With PBEsol+DMFT, we obtain for Rh3Ir (Pm-3m, No. 221) a γ_el of 14.004 mJ/(mol K²).

Calculations on LaHfNi (P4/nmm, No. 129) with PBEsol+DMFT yield a γ_el of 5.646 mJ/(mol K²).

Calculations on TaNbW6 (Pmmm, No. 47) with PBEsol+DMFT (remark: doubtful: the k-mesh, or the interpolation on it, may be too coarse) yield a γ_el of 6.376 mJ/(mol K²).

Calculations on CaRh3GaGe (P-6m2, No. 187) with PBEsol+DMFT yield a γ_el of 6.804 mJ/(mol K²).

With PBEsol+DMFT, we obtain for Sc3Rh2Pt (P4/mmm) (-1% biaxial strain in the (001) plane) a γ_el of 6.924 mJ/(mol K²).

Calculations on HfTaNiSi3 (Amm2, No. 38) with PBEsol+DMFT yield a γ_el of 8.112 mJ/(mol K²).

With PBEsol+DMFT, we obtain for Ti5CrSn2O (Cm, No. 8) a γ_el of 23.400 mJ/(mol K²).

With PBEsol+DMFT, we obtain for Ru5Ir2Ni (R-3m, No. 166) (on the lattice of Ru5Co2Ni) a γ_el of 34.392 mJ/(mol K²).

With PBEsol+DMFT, we obtain for RhCuAl3 (I4mm, No. 107) a γ_el of 4.880 mJ/(mol K²).

With PBEsol+DMFT, we obtain for the HfZrTi2N4(11-20) surface (R-3m, No. 166) (4.7 Å film) a γ_el of 13.656 mJ/(mol K²).

With PBEsol+DMFT, we obtain for C40 titanium disilicide (TiSi2) (P6_222, No. 180) a γ_el of 3.237 mJ/(mol K²). As measured, TiSi2 (Fddd) has a Sommerfeld coefficient of 3.36 mJ/(mol K²) (from 1.6 to 22 K, from the heat capacity, on a single crystal).

With PBEsol+DMFT, we obtain for L12-ordered CoPt3 (-3% biaxial strain in the (001) plane) a γ_el of 75.16 mJ/(mol K²).